## tetragonal Rh4TiAl3 (P4/mmm, No. 123)
DFT-HSE06 results
softest optical mode frequency at q = 0 (negative if unstable): 132.4 cm^-1

## tetragonal ZnPt2Au (I-4m2, No. 119), ε_biax = -3% in the (001) plane
DFT-HSE06 results
softest optical mode frequency at q = 0 (negative if unstable): 83.52 cm^-1

## rhombohedral AuPd2La (R-3m, No. 166)
PET-OMAD-S (machine-learned potential) results
softest optical mode frequency at q = 0 (negative if unstable): 33.66 cm^-1

## orthorhombic Mn7S3Te4 (Imm2, No. 44)
DFT-PBEsol results
remark: not the ground state
softest optical mode frequency at q = 0 (negative if unstable): 26.19 cm^-1

## CaInSnH (P3m1)
DFT-PBEsol results
softest optical mode frequency at q = 0 (negative if unstable): 105.1 cm^-1

## Ag2CuSbTe4 (I-42m)
DFT-PBEsol results
softest optical mode frequency at q = 0 (negative if unstable): 37.46 cm^-1

## hexagonal CsPo (P6_3/mmc, No. 194)
PET-MAD-S 1.6 (machine-learned potential) results
softest optical mode frequency at q = 0 (negative if unstable): 34.79 cm^-1

## rhombohedral AgCu3YMg (R3m, No. 160)
DFT-PBEsol results
softest optical mode frequency at q = 0 (negative if unstable): 94.51 cm^-1

## tetragonal CdCu2I4 (P-42m, No. 111)
DFT-r2SCAN results
softest optical mode frequency at q = 0 (negative if unstable): 42.29 cm^-1

## monoclinic Ir3Ru2NiSc6 (C2/m, No. 12), +2% axial strain in the [010] direction
DFT-r2SCAN results
softest optical mode frequency at q = 0 (negative if unstable): 104.4 cm^-1

## cubic CoBaAgH6 (F-43m, No. 216)
MACE-MPA-0 (machine-learned potential) results
softest optical mode frequency at q = 0 (negative if unstable): -412.9 cm^-1

## hexagonal CdKP (P-6m2, No. 187)
DFT-PBEsol results
softest optical mode frequency at q = 0 (negative if unstable): 90.65 cm^-1
Tr(κ_L)/3 at 300 K: 1.800 W/m-K
κ_L (⊥ c, 300 K): 2.263 W/m-K
c-axis κ_lat at 300 K: 0.873 W/m-K
isotropic average of the lattice thermal conductivity tensor at 300 K in the absence of isotopic disorder: 1.816 W/m-K

## Ni2In2Bi (P3m1)
DFT-PBEsol results
softest optical mode frequency at q = 0 (negative if unstable): 47.19 cm^-1

## Nb3Mo (Fm-3m)
DFT-PBEsol results
softest optical mode frequency at q = 0 (negative if unstable): 191.9 cm^-1
e-ph coupling constant: 0.681
electron mean free path λ (300 K): 5.810 nm
measured: Nb3Mo (alloy, Im-3m): electron–phonon coupling constant 0.573 (by McMillan's formula, McMillan formula)

## triclinic In3ZnAsTe4 (P1, No. 1)
HISS results
softest optical mode frequency at q = 0 (negative if unstable): 58.20 cm^-1

## rhombohedral Au3NiMg2 (R-3m, No. 166)
DFT-HSE06 results
softest optical mode frequency at q = 0 (negative if unstable): -30.58 cm^-1